DFT (r2SCAN) gives Pb5La8Ge (I-4) a shear modulus of 27 GPa and a Young's modulus of 67 GPa.
r2SCAN+U+rVV10 predicts that InFeCuO4 (P2/m) has a shear modulus of 53 GPa and a Young's modulus of 145 GPa.
r2SCAN+rVV10 gives ordered Sr0.25Ca0.75Te (Cmmm) a shear modulus of 26.1 GPa, a Young's modulus of 64.5 GPa, a Poisson ratio of 0.23, a density of 4.49 g/cm³, a hydrostatic bulk modulus of 40.3 GPa and a universal anisotropy index of 0.68.
DFT (r2SCAN) predicts that 6H perovskite Os2Ba3NaO9 has a shear modulus of 37.6 GPa, a Young's modulus of 99.3 GPa, a Poisson ratio of 0.32, a density of 7.40 g/cm³ and a hydrostatic bulk modulus of 92.3 GPa.
DFT (r2SCAN) predicts that Au2IrMg8 (C2/m) has a shear modulus of 29.9 GPa, a Young's modulus of 77.9 GPa, a Poisson ratio of 0.30, a density of 6.23 g/cm³, a hydrostatic bulk modulus of 64.3 GPa and a universal anisotropy index of 0.81.
DFT (r2SCAN) gives RhCrAlO6 (P42nm) a shear modulus of 114 GPa, a Young's modulus of 295 GPa, a Poisson ratio of 0.29, a density of 5.36 g/cm³, a hydrostatic bulk modulus of 237 GPa and a universal anisotropy index of 2.0.
DFT (r2SCAN) predicts that AgMnLi (P4/nmm) has a shear modulus of 18 GPa and a Young's modulus of 47.6 GPa.
r2SCAN+U predicts that Ca2FeWO6 (P1) has a shear modulus of 44.0 GPa, a Young's modulus of 118 GPa, a Poisson ratio of 0.34, a density of 5.75 g/cm³, a hydrostatic bulk modulus of 109 GPa and a universal anisotropy index of 1.7.
DFT (r2SCAN) gives CoMn2Si (I4/mmm) a shear modulus of 102 GPa, a Young's modulus of 254 GPa, a Poisson ratio of 0.24, a density of 7.15 g/cm³, a hydrostatic bulk modulus of 162 GPa and a universal anisotropy index of 0.52.
DFT (r2SCAN) gives HfZnN2 (I-42d) a shear modulus of 52.7 GPa, a Young's modulus of 142 GPa, a Poisson ratio of 0.35, a density of 8.40 g/cm³, a hydrostatic bulk modulus of 153 GPa and a universal anisotropy index of 0.96.
DFT (r2SCAN) gives CuAlTeS (I212121) a shear modulus of 31 GPa and a Young's modulus of 80 GPa.
DFT (r2SCAN) gives FeNi2Ge3 (Pnma) a shear modulus of 71 GPa and a Young's modulus of 182 GPa.
DFT (r2SCAN) predicts that GaMg (I41/a) has a shear modulus of 23 GPa and a Young's modulus of 61 GPa.
DFT (r2SCAN) gives Au4CuPd4 (I4/mmm) a shear modulus of 38.8 GPa, a Young's modulus of 108 GPa, a Poisson ratio of 0.39, a density of 15 g/cm³, a hydrostatic bulk modulus of 170 GPa and a universal anisotropy index of 1.9.
DFT (r2SCAN) gives Sn2Y4N (I4/mmm) a shear modulus of 41.4 GPa, a Young's modulus of 106 GPa, a Poisson ratio of 0.28, a density of 5.73 g/cm³, a hydrostatic bulk modulus of 78.4 GPa and a universal anisotropy index of 0.50.
Experiment gives Mg2Ca (P63/mmc) a Poisson's ratio of 0.22 (single crystal, from measured single-crystal elastic constants) and a bulk modulus of 28.9 GPa. Experiment gives Mg2Ca (P63/mmc) a shear modulus of 21.3 GPa (Voigt average from measured stiffnesses). DFT (r2SCAN) predicts that Mg2Ca (Fd-3m) has a shear modulus of 22.8 GPa, a Young's modulus of 55.2 GPa, a Poisson ratio of 0.21, a density of 1.73 g/cm³, a hydrostatic bulk modulus of 31.6 GPa and a universal anisotropy index of 0.40.
Measurements on Au (Fm-3m) find a shear modulus of 27.6 GPa (fcc, 293 K) and a Young's modulus of 78.5 GPa (fcc). DFT (r2SCAN) gives face-centered cubic gold a shear modulus of 18 GPa and a Young's modulus of 52 GPa.
DFT (r2SCAN) gives Sn5Ru3Sm2 (I-43m) a shear modulus of 40.2 GPa, a Young's modulus of 108 GPa, a Poisson ratio of 0.35, a density of 9.27 g/cm³, a hydrostatic bulk modulus of 117 GPa and a universal anisotropy index of 0.04.
DFT (r2SCAN) gives trinickel phosphide (Ni3P) (I-4) a shear modulus of 63 GPa and a Young's modulus of 173 GPa.
r2SCAN+rVV10 gives MnBi6Te10 (R-3m) a shear modulus of 18.5 GPa, a Young's modulus of 46.3 GPa, a Poisson ratio of 0.25, a density of 7.49 g/cm³, a hydrostatic bulk modulus of 29.1 GPa and a universal anisotropy index of 1.2.
r2SCAN+rVV10 predicts that Ta2InSe4 (Imm2) has a shear modulus of 27.1 GPa, a Young's modulus of 68.7 GPa, a Poisson ratio of 0.27, a density of 7.72 g/cm³, a hydrostatic bulk modulus of 45.5 GPa and a universal anisotropy index of 3.1.
DFT (r2SCAN) gives ZnZr4Hf (P4/mmm) a shear modulus of 29.4 GPa, a Young's modulus of 79.9 GPa, a Poisson ratio of 0.36, a density of 7.79 g/cm³, a hydrostatic bulk modulus of 91.4 GPa and a universal anisotropy index of 5.8.
DFT (r2SCAN) predicts that Rh2PdZn3 (P4/mmm) has a shear modulus of 76.5 GPa, a Young's modulus of 201 GPa, a Poisson ratio of 0.32, a density of 10.4 g/cm³, a hydrostatic bulk modulus of 183 GPa and a universal anisotropy index of 0.65.
DFT (r2SCAN) predicts that PtZr3P (Cmcm) has a shear modulus of 59.2 GPa, a Young's modulus of 155 GPa, a Poisson ratio of 0.31, a density of 8.20 g/cm³, a hydrostatic bulk modulus of 136 GPa and a universal anisotropy index of 0.47.
DFT (r2SCAN) gives Sc3ZnAl3 (Imm2) a shear modulus of 61.4 GPa, a Young's modulus of 148 GPa, a Poisson ratio of 0.20, a density of 3.50 g/cm³, a hydrostatic bulk modulus of 81.1 GPa and a universal anisotropy index of 0.42.
r2SCAN+rVV10 predicts that Sc4Bi3Se (P4/mmm) has a shear modulus of 40 GPa and a Young's modulus of 102 GPa.
DFT (r2SCAN) gives U3Sr4BaO14 (Cmce) a shear modulus of 48.2 GPa, a Young's modulus of 125 GPa, a Poisson ratio of 0.30, a density of 6.63 g/cm³, a hydrostatic bulk modulus of 101 GPa and a universal anisotropy index of 0.18.
DFT (r2SCAN) gives InCuPd (I4mm) a shear modulus of 23.2 GPa, a Young's modulus of 65.8 GPa, a Poisson ratio of 0.42, a density of 10.1 g/cm³, a hydrostatic bulk modulus of 132 GPa and a universal anisotropy index of 31.
DFT (r2SCAN) predicts that AuCo2Ti2 (P4/mbm) has a shear modulus of 76.3 GPa, a Young's modulus of 198 GPa, a Poisson ratio of 0.30, a density of 9.92 g/cm³, a hydrostatic bulk modulus of 161 GPa and a universal anisotropy index of 0.13.
DFT (r2SCAN) gives Mo2NbKSi6N12 (R32) a shear modulus of 60 GPa and a Young's modulus of 154 GPa.
DFT (r2SCAN) gives Sc2RuGaC (P4/mmm) a shear modulus of 76.4 GPa, a Young's modulus of 194 GPa, a Poisson ratio of 0.27, a density of 5.72 g/cm³, a hydrostatic bulk modulus of 134 GPa and a universal anisotropy index of 1.1.
DFT (r2SCAN) gives CuIrNi6 (P4/mmm) a shear modulus of 102 GPa, a Young's modulus of 265 GPa, a Poisson ratio of 0.30, a density of 11.3 g/cm³, a hydrostatic bulk modulus of 221 GPa and a universal anisotropy index of 0.91.